Q: What does PBEsol+DMFT give for Sc<sub>2</sub>CrMnCSi<sub>2</sub> in Cm (Cm order with 100% unlike pairs)?
A: The electronic specific heat coefficient is 14.056 mJ/(mol K²).

Q: What does PBEsol+DMFT give for perovskite CaRuO<sub>3</sub>?
A: The electronic specific heat coefficient is 36.605 mJ/(mol K²).
Experiment gives it a Sommerfeld coefficient of 73 mJ/(mol K²) (from the specific heat).